First-principles data

DFT (r2SCAN) run on wurtzite-derived Zn₂PN₃, neutral P vacancy, P-rich conditions finished: formation energy = 7.70 eV
r²SCAN+U+rVV10 run on PdCrBr₆ in C2/m finished: electron mass (at 10° from c) = 2.9 m_e, electron mass (at 10° from the normal to the bc plane) = 11 m_e
DFT (r2SCAN) run on Si (110)–Y₃Si₅ interface, with segregated S finished: interface energy = 0.49 J/m²
r²SCAN+rVV10 run on C₁₄H₁₆N₆NiO₄S₂ in P-1 finished: elastic constant (C45) = 0.8 GPa, elastic constant (C46) = 3.2 GPa, elastic constant (C56) = -0.7 GPa
DFT (r2SCAN) run on SrIn in I4/mmm finished: interband ε2 (3 eV) = 7.2, interband ε2 (5 eV) = 4.7
r²SCAN with HSE06 band edges run on YCuSe₂ in P2/m, interstitial Y finished: unpaired electrons (charge +3) = 0.00, unpaired electrons (charge +2) = 1, unpaired electrons (charge +1) = 0.00
r²SCAN with HSE06 band edges run on BaRh₂Si₉ in C2/c, H in an interstitial position finished: transition level above valence band (+1/0) = 0.33 eV, transition level below conduction band (+1/0) = 0.01 eV
r²SCAN+rVV10 run on C7H10NO6P in P-1 finished: mean Bader basin volume (C) = 10.1 Å³, mean Bader basin volume (H) = 3.6 Å³, mean Bader basin volume (P) = 2.8 Å³, mean Bader basin volume (O) = 16.5 Å³, mean Bader basin volume (N) = 12.0 Å³
r²SCAN with HSE06 band edges run on wurtz-stannite AgCd₂GaS₄, Mg-on-Ga substitution, at the allowed chemical potentials that minimize its formation energy finished: formation energy with Fermi level at valence band top (charge +1) = 1.52 eV, formation energy with Fermi level at valence band top (charge 0) = 1.07 eV, formation energy with Fermi level at valence band top (charge -1) = 1.65 eV
DFT (r2SCAN) run on amorphous In₀.₄₅Sn₀.₃₇Ga₀.₁₈Ox (remark: a learned potential made the glass) finished: static dielectric constant = 14.456
DFT (r2SCAN) run on ScCuZn₂ in Fm-3m finished: permittivity at 633 nm (ε1) = -5.8, permittivity at 633 nm (ε2) = 15
DFT (r2SCAN) run on Hf2NiRh in P21/m finished: volume = 16.9 Å³ per atom
DFT (r2SCAN) run on TiNiAs in P-62m finished: quadrupole coupling size (Ni) = 1.76 MHz, highest NQR line (Ni) = 0.968 MHz
DFT (r2SCAN) run on Sr₂Pd₃AuAl₄ in P-4m2 finished: interband ε2 (0.5 eV) = 110, interband ε2 (0.75 eV) = 59, interband ε2 (1 eV) = 34, interband ε2 (1.25 eV) = 24, interband ε2 (1.5 eV) = 18, interband ε2 (2 eV) = 11
r²SCAN shifted to the HSE06 gap run on CuZnGaSe₃ in Cm finished: refractive index at long wavelengths = 2.73, electronic permittivity = 7.44, refractive index at 589 nm = 2.96, birefringence at long wavelengths = 0.058, birefringence at 589 nm = 0.246, onset of direct absorption at 1 per μm = 1.31 eV
r²SCAN50 run on Cs₂InCrCl₆ in Fm-3m (remark: not the ground state) finished: volume = 30.6 Å³ per atom
HISS run on U₂RhCd₈ in P4/mmm finished: density of states within about 0.4 eV of the Fermi level = 0.434 states/eV per atom
hybrid DFT (HSE06) run on KLiTe in P4/nmm finished: volume = 30.0 Å³ per atom; vs lab value: volume = 30.12 Å³/atom (diffraction)
HSE06+SOC run on dehydroxylated pyrophyllite (Al2Si4O11) in P-1, electrons finished: Seebeck coefficient at 600 K (doping 1e+18 per cm³) = -495 μV/K, Seebeck coefficient at 600 K (doping 1e+19 per cm³) = -299 μV/K, Seebeck coefficient at 600 K (doping 1e+20 per cm³) = -126 μV/K
DFT (r2SCAN) run on Ag₃InSn₂ in Cmcm finished: width of hyperbolic range = 0.00 eV, mean interband ε2 from 800 to 2500 nm = 49
DFT (r2SCAN) run on Ca₂NiP in Amm2 finished: plasma frequency = 2.63 eV, rms Fermi velocity = 3.03 ×10⁵ m/s, resistivity times mean free path = 23.9 ×10⁻¹⁶ Ω m², lowest plasma frequency = 2.14 eV, highest plasma frequency = 3.21 eV, resistivity times mean free path along best axis = 18.7 ×10⁻¹⁶ Ω m²
hybrid DFT (HSE06) run on 4H-SiC in P6₃mc, defect pair of a P-on-C substitution and a vanadium-on-Si substitution finished: binding energy (positive if they attract) (Fermi level at the valence band's top) = 0.28 eV, binding energy (positive if they attract) (Fermi level at mid-gap) = 0.76 eV, binding energy (positive if they attract) (Fermi level at the conduction band's bottom) = 1.15 eV, binding energy (positive if they attract) (between neutral defects) = 2.33 eV
r²SCAN+rVV10 with HSE06 band edges run on Mg₃CdTe₄ in P-43m, Cd vacancy, at the allowed chemical potentials that minimize its formation energy finished: formation energy with Fermi level at valence band top (charge +2) = 1.42 eV, formation energy with Fermi level at valence band top (charge -1) = 2.89 eV, formation energy with Fermi level at valence band top (charge -2) = 4.32 eV
r²SCAN+rVV10 run on K₃Y₂PuS₆ in C2/m finished: calculated band gap = 0.98 eV
DFT (r2SCAN) run on InAlAsSb in P3m1 finished: lowest optical phonon at the zone centre (negative if imaginary) = 46.91 cm⁻¹, mean lattice thermal conductivity at 300 K = 20.62 W/(m K), lattice thermal conductivity across the c axis at 300 K = 22.02 W/(m K), lattice thermal conductivity along the c axis at 300 K = 17.83 W/(m K), mean lattice thermal conductivity at 300 K with a single isotope of each element = 20.79 W/(m K)
DFT (r2SCAN) run on BaSnTeO₆ in P-31c, at 600 kelvin finished: frequency below which heat is carried in 100 nm grains (50%) = 69 cm-1, frequency below which heat is carried in 100 nm grains (90%) = 250 cm-1
DFT (r2SCAN) run on Pd on InP(001) finished: interface energy = -1.77 J/m²
DFT (r2SCAN) run on Sr₃V₀.₅P₁.₅O₈ in R-3m, substitutionally disordered alloy finished: mean nearest neighbour distances (V–O) = 1.70 Å, mean nearest neighbour distances (P–O) = 1.55 Å
r²SCAN+U run on Ag₃MnBr₂F₆ in C2/m finished: magnetisation = 0.13 T, spin polarisation at Fermi level = 52 %
DFT (r2SCAN) run on MnRhPt₆ in Fm-3m finished: states at Fermi level with spin-orbit coupling = 1.16 per eV per atom, cohesive energy with spin-orbit coupling = 5.19 eV/atom
DFT (r2SCAN) run on NaY₁₁C₆ in P3m1 finished: volume = 23.4 Å³ per atom
hybrid DFT (HSE06) run on Rb₃AgF₈ in P6₃mc finished: calculated gap of one spin = 1.83 eV